Compound, Space group, Case, Method, Remark, Result, expt.
AuAg2Sn, P3m1, -, DFT-PBE, doubtful, mean Fermi velocity 11.65 10⁵ m/s, -
tetragonal GaBAs2, P-4m2, "biaxial ε_∥ = -2.4%, (001) plane", DFT-PBEsol, -, elastic Debye temperature 450.3 K, -
BaSrNBr, P2/m, -, DFT-PBEsol, doubtful, mean electronic relative permittivity 5.386; long-wavelength refractive index (mean over directions) 2.321, -
cubic PdMgCa3, Pm-3m, -, "r2SCAN, from the optical spectrum", -, plasma energy of the free electrons 4.15 eV, -
tetragonal InSb, P4/nmm, -, DFT-r2SCAN, -, theoretical band gap 0.00 eV, "InSb (cubic, F-43m): band gap 0.18 eV (300 K)"
Ge-II, -, -, DFT-PBEsol, -, density of states within about 0.2 eV of the Fermi level 0.385 states/eV per atom; mean Fermi velocity 13.74 10⁵ m/s; shear modulus (Hill average) 41.79 GPa; Young's modulus (Hill average) 106.7 GPa; energy relative to the lonsdaleite structure 150.0 meV/atom; Poisson's ratio (Hill average) 0.277, "Ge (Fd-3m): shear modulus 54.6 GPa, Young's modulus 128 GPa; Ge (diamond cubic, Fd-3m): Poisson's ratio 0.278 (125 to 375 K)"
RbLi3BeO3, Cmcm, -, DFT-r2SCAN, -, volume 10.4 Å³ per atom, -
trigonal Be2MgN2, P-3m1, -, DFT-PBEsol, -, static dielectric constant 11.7, -
tetragonal La2GeSe, P4/mmm, -, r2SCAN+rVV10, -, density 6.09 g/cm³; energy above competing phases -4 meV/atom; cohesive energy 5.50 eV/atom; states at Fermi level 0.23 per eV per atom, -
cubic YKCs2Cl6, Fm-3m, -, r2SCAN0, -, volume 34.9 Å³ per atom, -
rhombohedral AsMn2SbO6, R3m, "biaxial ε_∥ = -1.5%, (0001) plane", DFT-PBE, -, "density of states within about 0.2 eV of the Fermi level 0.142 states/eV per atom; spin polarisation near the Fermi level 100 %; largest spin moment on one atom 3.726 μB; energy relative to the unstrained cell 4.719 meV/atom; mean in-plane stress, positive in tension -3.634 GPa", -
TiC, P63mc, -, GFN1-xTB (tight binding), -, volume 10.6 Å³ per atom, TiC (Fm-3m): volume 10.13 Å³/atom (diffraction)
triclinic Al2Co2MoGe3, P-1, -, DFT-r2SCAN, -, "spin polarisation of the current, negative for the minority spin 70 %; lowest plasma frequency of any direction 1.48 eV; highest plasma frequency of any direction 2.01 eV; resistivity times mean free path 45.5 10⁻¹⁶ Ω m²; resistivity times mean free path, along the best axis 33.8 10⁻¹⁶ Ω m²; resistivity times mean free path, along the worst axis 59.6 10⁻¹⁶ Ω m²", -
hexagonal NbC, P6_3/mmc, -, DFT-r2SCAN, -, volume 11.2 Å³ per atom, NbC (Fm-3m): volume 11.16 Å³/atom (diffraction)
orthorhombic TaZrSi, Ima2, -, DFT-r2SCAN, -, formation energy -0.68 eV per atom, -
hexagonal Li2Na, P6/mmm, -, DFT-PBE, -, density 0.79 g/cm³; cohesive energy 1.37 eV/atom; states at Fermi level 0.44 per eV per atom, -